orthorhombic La2RhSi3 in Fmmm was studied in r²SCAN, where its ΔE_hull equals 7 meV atom⁻¹, its E_coh per atom equals 5.53 eV atom⁻¹, its electronic density of states at the Fermi level N(EF) equals 0.25 per eV per atom, its γ_bare equals 3.54 mJ/(mol K²) and its volumetric mass density equals 5.92 g/cc.

monoclinic Ge2MgNiO6 in C2/c was studied in r2SCAN+U, where its constant-volume heat capacity at 50 K equals 21 J/(mol K), its constant-volume heat capacity at 100 K equals 70 J/(mol K), its constant-volume heat capacity at 200 K equals 142 J/(mol K), its constant-volume heat capacity at 298 K equals 181 J/(mol K), its constant-volume heat capacity at 600 K equals 226 J/(mol K) and its constant-volume heat capacity at 1000 K equals 240 J/(mol K).

tetragonal Al3LiNi4 in P4/mmm was studied in r²SCAN, where its ΔE_hull equals 39 meV atom⁻¹, its E_coh per atom equals 4.36 eV atom⁻¹, its electronic density of states at the Fermi level N(EF) equals 0.40 per eV per atom, its γ_bare equals 7.60 mJ/(mol K²) and its volumetric mass density equals 5.82 g/cc.

Within r2SCAN+rVV10, trigonal SrCl2·6H2O in P321 is found to have a constant-volume heat capacity at 50 K of 63 J/(mol K), a constant-volume heat capacity at 100 K of 145 J/(mol K), a constant-volume heat capacity at 200 K of 244 J/(mol K), a constant-volume heat capacity at 298 K of 296 J/(mol K), a constant-volume heat capacity at 600 K of 368 J/(mol K) and a constant-volume heat capacity at 1000 K of 414 J/(mol K).

Within r²SCAN, monoclinic CrGaV4 in C2/m is found to have a ΔE_hull of 115 meV atom⁻¹, an E_coh per atom of 4.24 eV atom⁻¹, an electronic density of states at the Fermi level N(EF) of 0.71 per eV per atom, a γ_bare of 10.02 mJ/(mol K²) and a volumetric mass density of 6.68 g/cc.

When Fe0.3333TiS2 (alloy) is measured, the Sommerfeld coefficient is 30 mJ/(mol K²). FeTi3S6 in P-31c was studied in r²SCAN, where its ΔE_hull equals 52 meV atom⁻¹, its E_coh per atom equals 4.99 eV atom⁻¹, its electronic density of states at the Fermi level N(EF) equals 0.12 per eV per atom, its γ_bare equals 2.8 mJ/(mol K²) and its volumetric mass density equals 3.61 g/cc.

Within r2SCAN+rVV10, monoclinic GaN2Sr6 in C2/m is found to have a ΔE_hull of 76 meV atom⁻¹, an E_coh per atom of 3.22 eV atom⁻¹, an electronic density of states at the Fermi level N(EF) of 0.28 per eV per atom, a γ_bare of 5.94 mJ/(mol K²) and a volumetric mass density of 3.59 g/cc.

Within r²SCAN, orthorhombic AlCa3In2 in Cmmm is found to have a ΔE_hull of 50 meV atom⁻¹, an E_coh per atom of 2.89 eV atom⁻¹, an electronic density of states at the Fermi level N(EF) of 0.43 per eV per atom, a γ_bare of 6.06 mJ/(mol K²) and a volumetric mass density of 3.81 g/cc.

tetragonal B2Ca2GeO7 in P-421m was studied in r²SCAN, where its constant-volume heat capacity at 50 K equals 16 J/(mol K), its constant-volume heat capacity at 100 K equals 65 J/(mol K), its constant-volume heat capacity at 200 K equals 143 J/(mol K), its constant-volume heat capacity at 298 K equals 193 J/(mol K), its constant-volume heat capacity at 600 K equals 259 J/(mol K) and its constant-volume heat capacity at 1000 K equals 283 J/(mol K).

orthorhombic BaGa2O3S in Imm2 was studied in r²SCAN, where its vib. entropy (50 K) equals 19.6 J/(mol K), its vib. entropy (100 K) equals 58.1 J/(mol K), its vib. entropy (200 K) equals 126.7 J/(mol K), its vib. entropy (298 K) equals 179.2 J/(mol K), its vib. entropy (600 K) equals 287.7 J/(mol K) and its vib. entropy (1000 K) equals 373.8 J/(mol K).

Within r²SCAN, tetragonal GeMgPt4Zn2 in P4/mmm is found to have a ΔE_hull of 80 meV atom⁻¹, an E_coh per atom of 4.50 eV atom⁻¹, an electronic density of states at the Fermi level N(EF) of 0.24 per eV per atom, a γ_bare of 4.48 mJ/(mol K²), a volumetric mass density of 14.22 g/cc and a formation enthalpy with spin-orbit coupling of -0.557 eV atom⁻¹.

LaRhAg2 in I4/mmm was studied in r²SCAN, where its ΔE_hull equals 38 meV atom⁻¹, its E_coh per atom equals 4.16 eV atom⁻¹, its electronic density of states at the Fermi level N(EF) equals 0.21 per eV per atom, its γ_bare equals 1.96 mJ/(mol K²) and its volumetric mass density equals 9.54 g/cc.

In the lab, AlNbO4 (C2/m) shows a heat capacity of 98.88 J/(mol K) (polycrystal, 273 K, DSC). monoclinic AlNbO4 in C2/m was studied in PET-OMAD-S (machine-learned potential), where its lowest optical phonon frequency at Γ (imaginary shown as negative) equals 118.9 1/cm, its direction-averaged CLTE at room temperature equals 3.640 ppm/°C, its Grüneisen constant γ at room temperature equals 0.779, its molar heat capacity at constant pressure and 300 K equals 106.86 J/(mol K) and its 298.15 K entropy equals 92.16 J/(mol K).

Within r²SCAN, monoclinic Au3In8Sr3 in C2/m is found to have a ΔE_hull of 52 meV atom⁻¹, an E_coh per atom of 3.02 eV atom⁻¹, an electronic density of states at the Fermi level N(EF) of 0.32 per eV per atom, a γ_bare of 10.6 mJ/(mol K²), a volumetric mass density of 8.24 g/cc and a formation enthalpy with spin-orbit coupling of -0.544 eV atom⁻¹.

glassy Fe69Nb7Ge6B18 was studied in r²SCAN (remark: a learned potential made the glass), where its vibrational entropy S_vib at room temperature equals 3.13 k_B per atom and its zero-point vibrational energy equals 46.5 meV atom⁻¹.

Within r²SCAN, tetragonal CaFe2Si2 in I4/mmm is found to have a constant-volume heat capacity at 50 K of 15.5 J/(mol K), a constant-volume heat capacity at 100 K of 54.5 J/(mol K), a constant-volume heat capacity at 200 K of 96.5 J/(mol K), a constant-volume heat capacity at 298 K of 110.5 J/(mol K), a constant-volume heat capacity at 600 K of 121.0 J/(mol K) and a constant-volume heat capacity at 1000 K of 123.5 J/(mol K).

Within r2SCAN+rVV10, Ga30Ge14As6Te50 glass (remark: a learned potential made the glass) is found to have a vibrational entropy S_vib at room temperature of 5.17 k_B per atom and a zero-point vibrational energy of 23.2 meV atom⁻¹.

Within PBEsol+DMFT, monoclinic NiRu5Si6 in C2/m (-1% [010] uniaxial strain) is found to have a linear specific heat coefficient γ of 16.90 mJ/(mol K²).

Within PBEsol+DMFT, hexagonal N3Ta2V in P-62c is found to have a linear specific heat coefficient γ of 2.502 mJ/(mol K²).

hexagonal CaGa3Pd2 in P6/mmm was studied in GGA-PBEsol, where its 298.15 K entropy equals 232.14 J/(mol K).

Within r²SCAN, cubic CrMnTaW in F-43m is found to have a ΔE_hull of 129 meV atom⁻¹, an E_coh per atom of 5.61 eV atom⁻¹, an electronic density of states at the Fermi level N(EF) of 0.30 per eV per atom, a γ_bare of 2.84 mJ/(mol K²), a volumetric mass density of 14.14 g/cc and a formation enthalpy with spin-orbit coupling of 0.047 eV atom⁻¹.

Hf5ZrCo4 in P4/mmm was studied in PBEsol+DMFT, where its linear specific heat coefficient γ equals 49.19 mJ/(mol K²).

orthorhombic La11Mg9Ni4 in Cmmm was studied in r²SCAN, where its ΔE_hull equals 8 meV atom⁻¹, its E_coh per atom equals 3.40 eV atom⁻¹, its electronic density of states at the Fermi level N(EF) equals 0.85 per eV per atom, its γ_bare equals 48.0 mJ/(mol K²) and its volumetric mass density equals 4.92 g/cc.

Within r²SCAN, tetragonal Au4GaLa2Si3 in P-4m2 is found to have a ΔE_hull of 0.0 meV atom⁻¹, an E_coh per atom of 4.55 eV atom⁻¹, an electronic density of states at the Fermi level N(EF) of 0.36 per eV per atom, a γ_bare of 8.5 mJ/(mol K²), a volumetric mass density of 10.17 g/cc and a formation enthalpy with spin-orbit coupling of -0.743 eV atom⁻¹.